formula, space group, method, enthalpy of formation [eV/atom], measured
TiCu2Ga3, Cmmm, r²SCAN, -0.24, -
SrZnAsI, R-3m, r2SCAN+rVV10, -1.19, -
CaF2-type uranium dinitride, -, r²SCAN, -1.56, -
HfCo4Cu, F-43m, r²SCAN, -0.11, -
KSb, P2_12_12_1, r2SCAN+rVV10, -0.56, "KSb (P21/c): formation enthalpy -83 kJ/mol, or -0.43 eV/atom (298 K, thermochemical tables)"
C16Cl8N2, P-1, HSE06+D3(BJ), 0.13, -
gadolinium orthothiophosphate, I4_1/acd, r²SCAN, -1.22, -
Cd4CrPaO8, R3m, r2SCAN+U, -1.98, -